DFT results

Within GW (G0W0@PBE), AlBAs2 (#115) (+2% biaxial strain parallel to (001), zero out-of-plane strain) is found to have a calculated minimum direct band gap of 1.286 eV. Measurements on Al2O3 (α (corundum), R-3c) at ambient pressure find a band gap of 9.0 eV (approximate value). sapphire (alumina) (pressurized to 2 GPa) was studied in DFT (PBE), where its calculated minimum direct band gap equals 6.277 eV. antifluorite Li2S (Fm-3m) (at 5 GPa) was studied in DFT (PBEsol), where its calculated minimum direct band gap equals 4.739 eV. Experimentally, BaCd2As2 (P-3m1) has a band gap of 0.73 eV (powder, photoluminescence). Within HSE06@PBE, CaAl2Si2-type BaCd2As2 (P-3m1) is found to have a calculated minimum direct band gap of 0.914 eV. Within DFT-LDA, MoSSe (#187) (biaxial ε_∥ = +2%, (0001) plane) is found to have a calculated minimum direct band gap of 0.721 eV. Experimentally, bulk ZrO2 (monoclinic, P21/c) has a smallest direct gap of 5.3 eV (electron energy loss spectroscopy). the rutile-type zirconia (100) surface (9.8 Å slab) was studied in DFT (PBEsol), where its calculated minimum direct band gap equals 3.838 eV. Within DFT (PBE), antifluorite Rb2Se (Fm-3m) (+1.2% biaxial strain in the (001) plane) is found to have a calculated minimum direct band gap of 2.025 eV. Within PBE0, LiISe3 (P63) is found to have a calculated minimum direct band gap of 2.977 eV.